First-principles data

Compound & Space group & System & Functional & Result & lab value \\
\hline
C4O6 & P21/c, #14 & - & HSE06+D3(BJ) & calculated smallest valence-to-conduction band gap at the same k-point 5.051 eV & - \\
Rb3Sc2AlSb3H3 & R3, #146 & - & DFT (LDA) & calculated smallest valence-to-conduction band gap at the same k-point 1.528 eV & - \\
RbC2O2 & C2/m, #12 & - & hybrid DFT (HSE06) & calculated smallest valence-to-conduction band gap at the same k-point 4.337 eV & - \\
BaSF6 & C2, #5 & - & DFT (LDA) & calculated smallest valence-to-conduction band gap at the same k-point 4.405 eV & - \\
B3NP2 & Imm2, #44 & uniaxial [010] strain of +3% & PBEsol0 & calculated smallest valence-to-conduction band gap at the same k-point 2.422 eV & - \\
tetragonal scheelite lutetium niobate & - & (001) in-plane biaxial strain of -0.5% & HSE12s & calculated smallest valence-to-conduction band gap at the same k-point 5.745 eV & - \\
Cd3Be2STe4 & Cm, #8 & - & SCAN+rVV10 & calculated smallest valence-to-conduction band gap at the same k-point 1.439 eV & - \\
Ru3OsTe4Se4 & C2/m, #12 & uniaxial [100] strain of -0.75% & DFT (r2SCAN) & calculated smallest valence-to-conduction band gap at the same k-point 0.365 eV & - \\
BeGeN2 & I-42d & - & DFT (r2SCAN) & calculated smallest valence-to-conduction band gap at the same k-point 3.848 eV & BeGeN2 (Pmc21): band gap = 4.9 eV (powder, diffuse reflectance) \\
HgSb2SeSCl2 & Cm, #8 & (100) in-plane biaxial strain of -1% & DD-RSH-CAM & calculated smallest valence-to-conduction band gap at the same k-point 2.118 eV & - \\
bct silicon & I4/mmm, #139 & uniaxial [001] strain of -0.75% & SCAN0 & calculated smallest valence-to-conduction band gap at the same k-point 1.911 eV & unstrained Si (Fd-3m): smallest direct gap = 3.3 eV (298 K) \\
Y2SeO6 & I-42m, #121 & (110) in-plane biaxial strain of -1% & DFT (LDA) & calculated smallest valence-to-conduction band gap at the same k-point 3.766 eV & - \\
In3GaAl4SbAs7 & Pm, #6 & (100) in-plane biaxial strain of +3.6% & HLE17 & calculated smallest valence-to-conduction band gap at the same k-point 0.183 eV & - \\
MgGa2SnN4 & Pmm2, #25 & uniaxial [010] strain of -1.2% & hybrid DFT (HSE06) & calculated smallest valence-to-conduction band gap at the same k-point 1.777 eV; energy relative to the unstrained structure 1.273 meV atom⁻¹; uniaxial tensile stress (negative in compression) -2.690 GPa & - \\
Al4BP5 & R3m, #160 & - & evGW0@PBEsol & calculated smallest valence-to-conduction band gap at the same k-point 2.047 eV & - \\
scheelite-type hafnium silicate & I41/a, #88 & (110) in-plane biaxial strain of -1.2% & hybrid DFT (HSE06) & calculated smallest valence-to-conduction band gap at the same k-point 6.872 eV & - \\
2H-tungsten ditelluride & - & - & vdW-DF-cx & calculated smallest valence-to-conduction band gap at the same k-point 0.969 eV & - \\
GaBSi4As2 & I-4, #82 & - & hybrid DFT (HSE06) & calculated smallest valence-to-conduction band gap at the same k-point 0.636 eV & - \\
Hg2ZnSeTe2 & I-4m2, #119 & - & hybrid DFT (HSE06) & calculated smallest valence-to-conduction band gap at the same k-point 0.452 eV; hole conductivity effective mass (directional harmonic mean) 0.095 mₑ & - \\
AlBP2 & P-4m2 & on the lattice of AlBAs2 & hybrid DFT (HSE06) & calculated smallest valence-to-conduction band gap at the same k-point 1.599 eV & - \\
Ag2ZnGeTe4 & I-42m, #121 & - & TASK & calculated smallest valence-to-conduction band gap at the same k-point 0.207 eV & - \\
KBiSTe & R3m, #160 & - & DFT (LDA) & calculated smallest valence-to-conduction band gap at the same k-point 1.423 eV & - \\
In3AlP4 & I-42m, #121 & (100) in-plane biaxial strain of -2.4% & hybrid DFT (HSE06) & calculated smallest valence-to-conduction band gap at the same k-point 2.043 eV & In3AlP4 (alloy, P63mc): band gap = 2.05 eV (nanostructure, 300 K, cathodoluminescence) \\
C8H9IN2O3 & P-1, #2 & - & SCAN+rVV10 & calculated smallest valence-to-conduction band gap at the same k-point 3.545 eV & - \\
AuGaCl4 & I-4, #82 & - & r²SCANh & calculated smallest valence-to-conduction band gap at the same k-point 3.484 eV & - \\
CuSiPS & R3m, #160 & - & PBE0 & calculated smallest valence-to-conduction band gap at the same k-point 2.520 eV; median optical transition energy 6.279 eV & - \\
cristobalite-type germania & P41212, #92 & -1.5% (100) biaxial strain, out-of-plane dimension fixed & rev-vdW-DF2 & calculated smallest valence-to-conduction band gap at the same k-point 3.074 eV & unstrained GeO2 (rutile, P42/mnm): band gap = 4.68 eV (10 K, optical absorption) \\
Cd2Zn2S3Te & R3m, #160 & (0001) in-plane biaxial strain of -1% & HISS+SOC & calculated smallest valence-to-conduction band gap at the same k-point 0.444 eV; energy relative to the unstrained structure 1.721 meV atom⁻¹; average in-plane stress (tensile positive) -1.154 GPa & - \\
SrLa2PbO6 & R-3 & on the lattice of SrLa2SnO6 & WC & calculated smallest valence-to-conduction band gap at the same k-point 2.956 eV & - \\
Mg2CdZn3Te6 & P3m1 & +2.4% biaxial strain in the (0001) plane & hybrid DFT (HSE06) & calculated smallest valence-to-conduction band gap at the same k-point 1.952 eV & - \\
AuAlTe2 & I-42d, #122 & - & optB88-vdW & calculated smallest valence-to-conduction band gap at the same k-point 0.286 eV & - \\
Mg2SnSiN4 & I-4 & -4.5% biaxial strain in the (001) plane, other dimensions held & GW (G0W0@r²SCAN) & calculated smallest valence-to-conduction band gap at the same k-point 4.597 eV & - \\